Calculated properties

NaNiTl2F6 (I4/mmm) | SevenNet-0 (machine-learned potential) (remark: doubtful; without LO-TO splitting) | maximum zone-center phonon frequency (no LO-TO splitting) 414 cm^-1
CuAl2(110) [I4/mcm]/TaS2(0001) [P63/mmc], coincidence cell 2 | r2SCAN+rVV10 | work of interfacial separation 1.21 J m⁻² | minimum atom–atom distance between film and substrate 2.26 angstrom | contact potential across the interface -1.51 eV
orthorhombic Pd5LaSi2 (Immm, #71) | r²SCAN | CIELAB lightness 79 | color coordinate a* 1 | b* value 5 | CIE 1976 a,b chroma 5
tetragonal GaNi7Sb2As2 (I4/mmm, #139) | r²SCAN | DOS(EF) 0.34 per eV per atom
orthorhombic InRh6Y5 (Immm, #71) | r²SCAN | DOS(EF) 0.39 per eV per atom
La2O2Te (I4/mmm) | PBE0 | volume per atom 22.3 Å3/atom [observed: volume = 22.26 Å³/atom (diffraction)]
triclinic Mo3Li2Se4 (P-1, #2) | r²SCAN | mass per unit volume 6.07 g/cm3 | energy above the convex hull of competing phases -5 meV per atom | cohesive energy 4.24 eV/atom
B2 GaCo | PBEsol (remark: without LO-TO splitting) | maximum zone-center phonon frequency (no LO-TO splitting) 244 cm^-1